{"compound": "EuCd2P2", "space_group": "P-3m1", "system": "on the r2SCAN structure", "method": "hybrid DFT (HSE06)", "theoretical VBM–CBM gap [eV]": 0.93, "observed": "band gap = 1.23 eV (4 K, infrared transmission edge)"}
{"compound": "Ba6BiSe2I3", "space_group": "C2/m", "method": "hybrid DFT (HSE06)", "theoretical VBM–CBM gap [eV]": 0.00}
{"compound": "CdIrCl6", "space_group": "C2", "method": "hybrid DFT (HSE06)", "theoretical VBM–CBM gap [eV]": 0.65}
{"compound": "C2H3ClCu2N4S", "space_group": "C2/c", "method": "hybrid DFT (HSE06)", "theoretical VBM–CBM gap [eV]": 3.82}
{"compound": "LiHgUCl6", "space_group": "P312", "method": "hybrid DFT (HSE06)", "theoretical VBM–CBM gap [eV]": 1.59}
{"compound": "Cu3Au-type PdCu3", "method": "mBEEF", "theoretical VBM–CBM gap [eV]": 0.00, "observed": "PdCu3 (Fm-3m): band gap = 0 eV (a metal, no gap)"}
{"compound": "strontium hafnium oxide (SrHfO3)", "space_group": "Pnma", "system": "on the r2SCAN structure", "method": "r2SCANh", "theoretical VBM–CBM gap [eV]": 5.66, "observed": "SrHfO3 (Pnma): band gap = 6.1 eV (film, spectroscopic ellipsometry)"}
{"compound": "Cs3InCr2Cl9", "space_group": "P-3m1", "method": "hybrid DFT (HSE06)", "theoretical VBM–CBM gap [eV]": 0.00}
{"compound": "MgSc2O", "space_group": "R3m", "method": "DFT (r2SCAN)", "theoretical VBM–CBM gap [eV]": 0.00}
{"compound": "Li5AgCu", "space_group": "Imm2", "method": "hybrid DFT (HSE06)", "theoretical VBM–CBM gap [eV]": 0.00}
{"compound": "K4PuO6", "space_group": "R-3c", "method": "hybrid DFT (HSE06)", "theoretical VBM–CBM gap [eV]": 2.33}
{"compound": "ScPaBr6", "space_group": "C2/m", "method": "hybrid DFT (HSE06)", "theoretical VBM–CBM gap [eV]": 1.09}